DFT results

[HSE06 hybrid DFT] cadmium thiogallate (Ga2CdS4): volume = 23.1 Å³ per atom [experiment: volume = 22.37 Å³/atom (diffraction)]